Experiments find that Mn2CoAl (F-43m, Z = 4, polycrystal, powder X-ray diffraction) has a cell volume V of 194.9 Å³.
Experiment gives Ca2AlF2Cl(SO4)2(H2O)4 (vlodavetsite, I4/m, Z = 2) a cell volume V of 629.7 Å³.
Experiment gives NH4H2PO4 (tetragonal, I-42d, 48 atoms per cell, 273 K) a cell volume V of 420.4 Å³.
Experiment gives Cu9Al4 (simple cubic, P-43m, Z = 4) a cell volume V of 654 Å³.
Experiment gives H18C4SN2O5 (P212121, Z = 4, 120 K, diffraction) a cell volume V of 978.8 Å³.
Experiment gives NaNbO3 (Pbcm, 40 atoms per cell, diffraction) a cell volume V of 476.9 Å³.
Experiment gives Co3Mo (P63/mmc, 8 atoms per cell, diffraction) a cell volume V of 93.53 Å³.
Experiment gives NiTe2 (melonite, P-3m1, 3 atoms per cell) a cell volume V of 67.34 Å³.
Experiments find that Ba2BO3Br (P-3m1, Z = 2) has a cell volume V of 290.3 Å³.
Experiments find that ZnSiP2 (chalcopyrite, I-42d, 16 atoms per cell, single crystal, 298 K, mean of two crystals) has a cell volume V of 304.2 Å³.
Experiments find that Li (bcc, Im-3m, 2 atoms per cell, 293 K, average of several determinations, X-ray diffraction) has a cell volume V of 43.21 Å³.
Experiment gives MgAl2O4 (spinel, Fd-3m, Z = 8, 299 K, X-ray diffraction) a cell volume V of 527.5 Å³.
Experiments find that CoO (rocksalt, Fm-3m, Z = 4, 300 K, powder X-ray diffraction) has a cell volume V of 77.28 Å³.
Experiment gives CaP2Ir2 (P3221, 15 atoms per cell, diffraction) a cell volume V of 266 Å³.
Experiment gives VTe (P63/mmc, 4 atoms per cell, diffraction) a cell volume V of 82.44 Å³.
Experiments find that Pr2CdNi2 (P4/mbm, Z = 2, diffraction) has a cell volume V of 216 Å³.
Experiment gives AsH6NO4 (P212121, Z = 4, 212 K, diffraction) a cell volume V of 454.3 Å³.
Experiment gives PrRhZn (Pnma, 24 atoms per cell, single crystal, single-crystal X-ray diffraction) a cell volume V of 478.3 Å³.
Experiment gives Lu(SiOs)2 (I4/mmm, 10 atoms per cell) a cell volume V of 162.5 Å³.
Experiments find that ErSb (Fm-3m, 8 atoms per cell, powder) has a cell volume V of 228.1 Å³.
Experiments find that CoO (NaCl type, Fm-3m, 8 atoms per cell, 295 K) has a cell volume V of 77.67 Å³.
Experiments find that LaBi3 (Pm-3m, Z = 1) has a cell volume V of 124.3 Å³.
Experiment gives Al3Zr (L1_2, Pm-3m, 4 atoms per cell, precipitate in Al-Li alloys) a cell volume V of 66.43 Å³.
Experiment gives RbCuO (I4/m, Z = 8, diffraction) a cell volume V of 531 Å³.
Experiment gives Ir4Ge5 (P-4c2, Z = 4, X-ray diffraction) a cell volume V of 577.2 Å³.
Experiments find that ThCo5 (P6/mmm, Z = 1, diffraction) has a cell volume V of 86.6 Å³.
Experiment gives ZrB12 (cubic UB12-type, Fm-3m, 52 atoms per cell, single crystal, 293 K, single-crystal XRD) a cell volume V of 405.6 Å³.
Experiment gives NdTe (Fm-3m, 8 atoms per cell, diffraction) a cell volume V of 245.5 Å³.
Experiments find that LiH3O2 (C2/m, Z = 4, diffraction) has a cell volume V of 182.1 Å³.
Experiments find that RbGaSb4 (Pnma, Z = 4, synchrotron powder XRD) has a cell volume V of 802.2 Å³.
Experiments find that Rb2SnCl6 (Fm-3m, Z = 4, diffraction) has a cell volume V of 1042 Å³.
Experiment gives Ba2TlTaO6 (ordered perovskite, Fm-3m, 40 atoms per cell) a cell volume V of 596.9 Å³.